DFT results

Formula	Space group	Case	Functional	Remark	Result	expt.
MgO4V2	C2/c	-	HSE06	-	sizes of the largest moments within atomic spheres (V) 1.53 μB	MgO4V2 (tetragonally distorted spinel, I-4m2): ordered moment = 0.47 μB (for V, neutron diffraction)
CsF7In2Zn2	R32	-	r2SCAN shifted to the HSE06 gap	-	refractive index at long wavelengths 1.79; electronic permittivity 3.19; refractive index at 589 nm 1.91; birefringence at long wavelengths 0.187; birefringence at 589 nm 0.297; onset of direct absorption at 1 per μm 3.00 eV	-
Ge2Ni8Si	Immm	-	r2SCAN	-	plasma frequency 3.70 eV; rms Fermi velocity 3.84 ×10⁵ m/s; resistivity times mean free path 14.4 ×10⁻¹⁶ Ω m²; lowest plasma frequency 2.98 eV; highest plasma frequency 4.28 eV; resistivity times mean free path along best axis 10.7 ×10⁻¹⁶ Ω m²	-
cubic perovskite NaNbO3	-	at 2 GPa	HSE06+BSE	-	binding energy of the lowest direct exciton 0.299 eV; energy of the lowest bright exciton 3.549 eV; refractive index at 589 nm with excitons 2.487	-
CLa3O2	P-3m1	-	r2SCAN	-	field gradient Vzz (C) 0.67 ×10²¹ V/m²; field gradient's asymmetry (C) 0.00; field gradient Vzz (O) -0.08 ×10²¹ V/m²; field gradient's asymmetry (O) 0.00; quadrupole coupling size (O) 0.051 MHz; highest NQR line (O) 0.015 MHz	-
(111)-oriented Ga2KNaTe4 surface	C2/c	against: water	r2SCAN+rVV10	a learned potential puts a cut that couldn't be used 0.07 J/m² lower	surface semilocal ionisation energy 4.83 eV; surface semilocal electron affinity 3.37 eV	-
rock-salt YbS	Fm-3m	(110) surface, ending in YbS over YbS	r2SCAN	-	surface energy 1.2 J/m2	-
2H-MoSSe	-	vacancy on the sulfur sublattice (V_S), under the most favorable growth conditions for the defect	r2SCAN+rVV10 with HSE06 band edges	-	formation energy with Fermi level in mid gap 1.88 eV	-
(10-12)-oriented SiTa2V3 surface	P6_3/mmc	-	PBEsol	-	surface energy 3.0 J/m2	-
Co2NiZr2	Immm	-	r2SCAN	-	density of states within about 0.4 eV of the Fermi level 1.076 states/eV per atom	-
GeSc5Te4	C2/m	-	r2SCAN+rVV10, from the optical spectrum	-	plasma energy of the free electrons 2.99 eV	-
anatase O2Ti	I4_1/amd	titanium–oxygen divacancy (V_Ti–V_O)	r2SCAN	-	lowest energy found relative to the nearest pair (charge -2, 4.24 Å apart) 1.16 eV; lowest energy found relative to the nearest pair (charge -2, 4.27 Å apart) 1.23 eV	-
rock-salt SnTe	Fm-3m	+2% uniaxial strain along [110]	PBEsol	doubtful: the k-mesh, or the interpolation on it, may be too coarse; without LO-TO splitting	top optical phonon 32 cm-1	unstrained SnTe (rock salt, Fm-3m): zone-centre TO phonon = 3.2 meV (4 K)
CsF6LiTi	P312	-	PBEsol	-	volume 17 Å³/atom	CsF6LiTi (Pbcn): volume = 15.73 Å³/atom (295 K, diffraction)
(010)-oriented F2MgMnO8P2V surface	P-1	O termination above F and, on the other side, 3 O termination above P	r2SCAN	-	mean surface energy 1.01 J/m²; mean tensile surface stress averaged over directions 0.3 N/m	-
SSiZr	P4/nmm	-	HSEsol	-	lattice constant a 3.522 Å; lattice constant c 7.975 Å	a = 3.55, c = 8.07 Å (diffraction)
ordered Mg0.25Zn0.75F2	Cm	-	r2SCAN	-	energy of formation -2.8 eV/atom	-
ZnTe/Hg0.3125Mg0.6875Se on ZnTe(001)	-	-	HSE06 + spin-orbit coupling	-	electron barrier from the first layer into the second -1.065 eV; hole barrier from the first layer into the second 0.936 eV; calculated first layer's gap 1.989 eV; calculated second layer's gap 1.861 eV	-
Ag(111) (Fm-3m) on GeAsSe(001) (Pnna)	-	-	r2SCAN+rVV10	this method failed a lab check: work of separation	work of separation 0.661 J/m²	-
Ba3Ga10GeO20	C2/m	-	r2SCAN	-	static permittivity 13	-
ordered Mg0.6Hg0.4Se	I-4m2	-	r2SCAN	-	volume 28 Å³/atom	-
CoRh2Ta	P4/mmm	-	r2SCAN	-	states at the Fermi level per eV per atom of its element (Ta 5d) 0.24; states at the Fermi level per eV per atom of its element (Co 3d) 0.97; states at the Fermi level per eV per atom of its element (Rh 4d) 0.29	-
NaO4RhZr	Imma	substitutional aluminum impurity at the zirconium site (Al_Zr), under the most favorable growth conditions for the defect	r2SCAN with HSE06 band edges	further charges may be stable	formation energy with Fermi level at valence band top (charge 0) 0.50 eV; formation energy with Fermi level at valence band top (charge -1) 1.10 eV	-
B4LaRu	Pbam	-	r2SCAN	-	unscreened plasma energy of free electrons 2.21 eV; least unscreened plasma energy over polarisations 2.16 eV; lowest plasmon 19.11 eV; sunlight absorbed by an opaque piece 56 %; daylight through a 10 nm film 26 %; width of hyperbolic range 0.00 eV	-